First-principles data

Within r2SCAN+rVV10, Cs3ScPu2Te6 (space group C2/m) is found to have a largest sphere-integrated spin magnetisation of 4.97 μB.
Na2Mn2TiSe6 (space group C2/m, No. 12) was studied in r²SCAN, where its largest sphere-integrated spin magnetisation equals 3.80 μB.
Within r²SCAN, AgMg(SO4)2 (space group P2_1/c, No. 14) is found to have a largest sphere-integrated spin magnetisation of 0.47 μB, an average spin splitting within 1 eV below the valence band maximum of 0.015 eV, an average spin splitting in the lowest 1 eV of unoccupied states of 0.007 eV and an energy of the most stable non-altermagnetic spin configuration with respect to the most stable altermagnetic one of 0.0 meV per magnetic atom.
SrCoPdGe2 (space group I-4m2) was studied in r²SCAN, where its largest sphere-integrated spin magnetisation equals 1.58 μB.
Nb4Fe5Zn (space group P4/mmm) was studied in r²SCAN, where its largest sphere-integrated spin magnetisation equals 2.00 μB.
Within r²SCAN, Gd5As2O10F (space group P1, No. 1) is found to have a largest sphere-integrated spin magnetisation of 6.87 μB.
Ti2NbCu2Zn2 (space group C2/m, No. 12) was studied in r²SCAN, where its largest sphere-integrated spin magnetisation equals 0.64 μB.
Within r²SCAN, MnAl5 (space group I4/mcm, No. 140) is found to have a largest sphere-integrated spin magnetisation of 2.31 μB.
BaMo2F8 (space group Immm, No. 71) was studied in r2SCAN+U, where its largest sphere-integrated spin magnetisation equals 1.69 μB.
Within r²SCAN, Sc3CoGa (space group Fmmm) is found to have a largest sphere-integrated spin magnetisation of 0.93 μB.
SrCrO(AsO4) (space group C2/c, No. 15) was studied in r2SCAN+U, where its largest sphere-integrated spin magnetisation equals 2.28 μB and its energy of the most stable non-altermagnetic spin configuration with respect to the most stable altermagnetic one equals -1.5 meV per magnetic atom.
AgCuMgF6 (space group C2/c) was studied in r2SCAN+U, where its largest sphere-integrated spin magnetisation equals 0.82 μB and its energy of the most stable non-altermagnetic spin configuration with respect to the most stable altermagnetic one equals -8.6 meV per magnetic atom.
In experiments on CuF2 (monoclinic distorted rutile, P21/c), the ordered moment is 0.75 μB (for Cu, neutron powder diffraction). CuF2 (space group Pbca, No. 61) was studied in r2SCAN+U, where its largest sphere-integrated spin magnetisation equals 0.80 μB, its average spin splitting within 1 eV below the valence band maximum equals 0.070 eV, its average spin splitting in the lowest 1 eV of unoccupied states equals 0.010 eV and its energy of the most stable non-altermagnetic spin configuration with respect to the most stable altermagnetic one equals 0.4 meV per magnetic atom.
Within r²SCAN, Ce3NiS6 (space group Cmc21) is found to have a largest sphere-integrated spin magnetisation of 1.39 μB and an energy of the most stable non-altermagnetic spin configuration with respect to the most stable altermagnetic one of -3.9 meV per magnetic atom.
Within r2SCAN+U, Bi2FeF11 (space group Ibam, No. 72) is found to have a largest sphere-integrated spin magnetisation of 3.99 μB.
NiV2Se4 (space group P-3m1, No. 164) was studied in r2SCAN+rVV10, where its largest sphere-integrated spin magnetisation equals 1.68 μB.